Formula  Space group  Case  Theory  Remark  Result  experiment
IrRhBaGe2  I-4m2, #119  -  DFT (r2SCAN)  metallic, and in good metals electrons carry most of the heat  B/G ratio 1.58; longitudinal wave speed c_L 3.90 km s⁻¹; transverse sound velocity 2.28 km s⁻¹; average speed of sound 2.53 km s⁻¹; Debye characteristic temperature 272 K; glass limit of κ_lat 0.61 W/m-K  -
ZnAg2CaF8  P-1, #2  -  DFT (r2SCAN)  -  largest magnetic moment from the spin density integrated over an atomic sphere 0.57 μ_B  -
rubidium copper trichloride  I4/mcm, #140  -  DFT (r2SCAN)  -  cell volume per atom 24.1 Å^3/atom  RbCuCl3 (Pbcn): volume = 25.63 Å³/atom (diffraction)
BaP3  C2/m, #12  interstitial H atom, in the growth that favours it most  r2SCAN+rVV10 with HSE06 band edges  -  defect formation energy of the +1 charge state for E_F at the valence band edge 0.41 eV; defect formation energy of the 0 charge state for E_F at the valence band edge 1.55 eV; defect formation energy of the -1 charge state for E_F at the valence band edge 3.00 eV  -
Ni2SrO4  P2_1/m, #11  -  r2SCAN+U  -  B/G ratio 2.36; longitudinal wave speed c_L 6.17 km s⁻¹; transverse sound velocity 3.21 km s⁻¹; average speed of sound 3.59 km s⁻¹; Debye characteristic temperature 467 K; glass limit of κ_lat 1.3 W/m-K  -
PbScMg2  P4/mmm, #123  -  hybrid DFT (HSE06)  -  electronic density of states near the Fermi level (within about 0.2 eV) 0.311 states/eV per atom; average v_F 7.723 10⁵ m/s; VRH shear modulus G 39.63 GPa; Young's modulus (Voigt–Reuss–Hill average) 95.63 GPa; c11 104.0 GPa; c12 44.90 GPa  -
Bi3SeCl7  P3m1  -  r2SCAN+rVV10  -  computed direct gap E_g^dir 3.01 eV; computed band gap with SOC 1.99 eV  -
Y2Ir4AlGe3  P-4m2  -  DFT (r2SCAN)  -  product of resistivity and electron mean free path along the least favourable axis 21.5 ×10⁻¹⁶ Ω m²  -
Ag3Pt  Pm-3m, #221  Re-for-Ag substitution, 1 in 24  hybrid DFT (HSE06)  -  electronic density of states near the Fermi level (within about 0.4 eV) 0.280 states/eV per atom  -
AlZnAsSe  Pmm2, #25  -  r2SCAN+rVV10  -  net magnetic moment μ 0.00 μB/atom  -
RuAsSe  Pc, #7  -  r2SCAN+rVV10  -  formation energy with respect to competing phases 29 meV per atom  -
VTiZrO6  Pca2_1, #29  -  r2SCAN+U  the magnetic order is undecided  largest atomic magnetic moment 0.80 μ_B; saturation magnetisation μ_0M_s 0.12 T; ferromagnetic stabilization energy relative to the lowest competing magnetic order 0.0 meV per magnetic atom  -